Simulation summary

At the PET-OMat-S (machine-learned potential) level, rhombohedral KNbO3 [R3m] shows a volume of 14 Å³/atom. Experimentally, KNbO3 (P4mm) has a volume of 12.98 Å³/atom (diffraction). At the r2SCAN+rVV10 level, K2NiH6 [Fm-3m] shows a volume of 13 Å³/atom.